B1 Hg1 O2 (space group P-1) by HSE06 → calculated electronic band gap 3.5 eV
Au5 Sr1 (space group P6/mmm) by PBEsol with the coupling to phonons → Sommerfeld constant γ 5.78 mJ/(mol K²)
F3 Na4 Nb1 S2 (space group P3m1) by HSE06+D3 → volume per atom 14 Å³ per atom
MgSO3·5H2O (space group P1), no spin by r2SCAN+rVV10 → crystal density 1.95 g/cc, crystal binding energy relative to isolated atoms 3.86 eV/atom
Hg1 In3 Sb3 Te1 (space group R3m) by PBEsol, Reuss's bound at 300 K → bulk modulus in the Reuss approximation at 300 K calculated with the PBEsol functional 41.1 GPa
Cu2 Nb1 Ti1 (space group P-6m2) by PBEsol (remark: without LO-TO splitting) → highest phonon wavenumber at q = 0 (without LO–TO splitting) 248 1/cm
B2 CoAl (space group Pm-3m), at 12 GPa by PBEsol → incompressibility 245 GPa; vs lab value: CoAl (Pm-3m) at ambient pressure: bulk modulus = 162 GPa
3C-SiC, temperature: 300 by r²SCAN → c-axis lattice thermal conductivity at 300 K from the Boltzmann transport equation with r2SCAN 491.71 W/m·K; vs lab value: thermal conductivity = 490 W/(m K) (β)